Ba2BiTaO6 in R-3, W substituting for Ba, 1 in 6 by PBEsol -> substitution energy 6.88 eV
melt-quenched amorphous 58.8SiO2-17.6K2O-23.5ZnO (mol%) by r²SCAN+rVV10 (remark: a learned potential made the glass; the cells have voids) -> mean Z*_K 1.18 e, mean Z*_O -1.65 e, mean Z*_Si 3.00 e, mean Z*_Zn 1.83 e
CaGe3Si4 in No. 164, gap: own, wavelength: 365, period: 100, width: 30, height: 150 by r²SCAN, with independent particles -> real part of the film's complex refractive index at 365 nm 4.33, optical constant k of the film at 365 nm 2.61
K6BaI8 in Fm-3m by r²SCAN+rVV10 -> calculated band gap Eg 4.66 eV
Fm-3m MgO(100) covered by Fm-3m Co(111) by r²SCAN+rVV10 (remark: this method failed a lab check: work of separation) -> ideal work of separation 0.865 J/m2
Hg(NH2)Cl in Pmma, at 300 K by r²SCAN+rVV10 -> lattice thermal conductivity (kL) 2.0 W/m·K, isotopically pure lattice thermal conductivity 2.1 W/m·K, lattice thermal conductivity of a polycrystal with 100 nm grains 1.8 W/m·K, lattice contribution to the thermal diffusivity 1.2 mm²/s, ρc_v 1.63 MJ/(m³ K)
Ir7Ga in No. 225 by r²SCAN -> calculated band gap with SOC 0.00 eV
Ba4SiI4 in No. 12 by r²SCAN+rVV10 -> n-type DOS effective mass 0.61 mₑ, conduction band effective density of states Nc at 300 K 1.2e+19 per cm³, ΔE to next CB 0.71 eV, hole effective mass mp* 2.1 mₑ, effective hole mass for density of states calculations 5.0 mₑ, valence band effective density of states Nv at 300 K 2.8e+20 per cm³
Sb2SO6 in No. 15, -1.5% biaxial strain in the (010) plane by PBE0-1/3 -> calculated lowest direct bandgap 5.849 eV
Au2Ag2SnSb in R3m by r²SCAN -> electron-phonon resistivity at 300 K 27.7 micro-ohm cm
chloromagnesite (magnesium chloride), electrons as charge carriers by r²SCAN+SOC -> maximum power factor divided by relaxation time at 300 K 2.6 ×10¹⁰ W/(m K² s), maximum power factor divided by relaxation time at 600 K 7.2 ×10¹⁰ W/(m K² s), maximum power factor divided by relaxation time at 900 K 13 ×10¹⁰ W/(m K² s)
hexagonal boron nitride in No. 194, tantalum diffusing interstitially, 2+ charge state, unpaired electrons: 3 by r²SCAN -> energy barrier for migration within the (0 0 1) plane 1.61 eV
TiNiSi-type MnCoGe, (101) facet, Ge-terminated, with Mn beneath by r²SCAN -> Δz of surface Ge (positive away from the slab center) 0.06 Å
1T-MoS2 in P-3m1 by r²SCAN+rVV10 -> hyperbolic bandwidth 0.00 eV, average interband ε₂ between 800 and 2500 nm 28
LaCu2Sb2 in Cmme, P substituting for Sb (5-fold site), 1 in 12 by r²SCAN -> substitution energy -0.50 eV
Mn3O2F4 in No. 12 by HSE06 -> calculated direct band gap 2.20 eV
KAuBr3 in C2/m by optB88-vdW (remark: doubtful) -> directional harmonic mean hole mass ⟨1/mh*⟩⁻¹ 0.741 mₑ
C18H16Cl2N2O10 in No. 2 by r²SCAN+rVV10 -> Cl quadrupolar coupling constant CQ (absolute value) 72.5 MHz, max. NQR freq. (Cl) 36.5 MHz
Ag2Au9Ga4 in No. 164 by r²SCAN -> volume-normalized absorption cross section of a small nanosphere in water (400–700 nm) 24 μm²/μm³, volume-normalized absorption cross section of a small nanosphere in water (700–1350 nm) 2.2 μm²/μm³
perovskite KZnF3 in Pm-3m by r²SCAN -> mean atomic volume 13.2 Å³/atom [measured: volume = 13.29 Å³/atom (diffraction)]
TiNbMn4 in No. 186, double counting: fixed, bands: r2scan, kelvin: 600 by r²SCAN+DMFT at 600 K with a fixed double counting, paramagnetic -> DMFT spectral gap in the paramagnetic state 0.0 eV, effective mass enhancement from dynamical mean-field theory 1.37, Sommerfeld parameter γ per f.u. in dynamical mean-field theory (DMFT) 28.7 mJ/(mol K²), DMFT long-time local moment along one axis in the paramagnetic state, maximum over sites 0.41 Bohr magnetons, largest instantaneous local magnetic moment along one axis from DMFT 1.99 Bohr magnetons
CaNi4O8 in No. 166 by r²SCAN+U -> n-type DOS effective mass 5.2 mₑ, conduction band effective density of states Nc at 300 K 3e+20 per cm³, CB1–CB2 separation within the CBM spin channel 0.01 eV, hole effective mass mp* 3.5 mₑ, effective hole mass for density of states calculations 6.6 mₑ, valence band effective density of states Nv at 300 K 4.3e+20 per cm³
rankinite (tricalcium disilicate) by r²SCAN -> mean atomic volume 13.4 Å³/atom [measured: volume = 13.51 Å³/atom (diffraction)]
K4SnSiS6 in No. 1 by r²SCAN+rVV10 -> K 3p PDOS per atom integrated over occupied states 6.0, K 3p-band center vs. VBM (occupied states) -12.64 eV, Sn 5s PDOS per atom integrated over occupied states 1.1, Sn 5s-band center vs. VBM (occupied states) -7.96 eV, Sn 5p PDOS per atom integrated over occupied states 2.0, Si 3p PDOS per atom integrated over occupied states 2.2
Ca3Mg2Cu2P4 in No. 164 by r²SCAN -> average on-site force constant of Ca 76 N/m, average on-site force constant of Mg 117 N/m, average on-site force constant of Cu 79 N/m, average on-site force constant of P 126 N/m
YVNi2Sn2 in No. 160 by MACE-MPA-0 (machine-learned potential) -> formation energy from the elements -0.33 eV/atom
Cs3Cu3As2 in No. 166 by r²SCAN -> mean atomic volume 30.5 Å³/atom
HfW2S6 in No. 162 by optPBE-vdW -> lowest optical-branch frequency at the BZ center (negative for an imaginary mode) -81.64 1/cm
NbCu2Al in No. 99 by PBEsol -> electronic DOS in a window of about ±0.2 eV centered on the Fermi energy 0.345 states/eV per atom, Fermi-surface average of vF 5.949 10⁵ m/s, polycrystalline shear modulus in the Voigt-Reuss-Hill approximation 68.31 GPa, aggregate Young's modulus Y (VRH) 179.3 GPa, elastic stiffness constant C11 238.8 GPa, elastic stiffness constant C12 108.9 GPa
Y2Sc3Sn2 in No. 12 by r²SCAN -> orbital-resolved DOS at EF for Y 4d (eV⁻¹ per Y atom) 0.73, orbital-resolved DOS at EF for Sc 3d (eV⁻¹ per Sc atom) 0.74, orbital-resolved DOS at EF for Sn 5s (eV⁻¹ per Sn atom) 0.006, orbital-resolved DOS at EF for Sn 5p (eV⁻¹ per Sn atom) 0.094
C9H21P in P-1, H vacancy, site 2i at 0.21 0.45 0.49, in equilibrium with the phases into which the crystal would decompose by r²SCAN+rVV10 with HSE06 band edges -> defect formation energy at the valence band maximum (q = +1) 0.76 eV, defect formation energy at the valence band maximum (q = 0) 1.50 eV, defect formation energy at the valence band maximum (q = -1) 5.38 eV
HfVPd6 in No. 225 by r²SCAN -> total magnetic moment per atom 0.22 Bohr magnetons per atom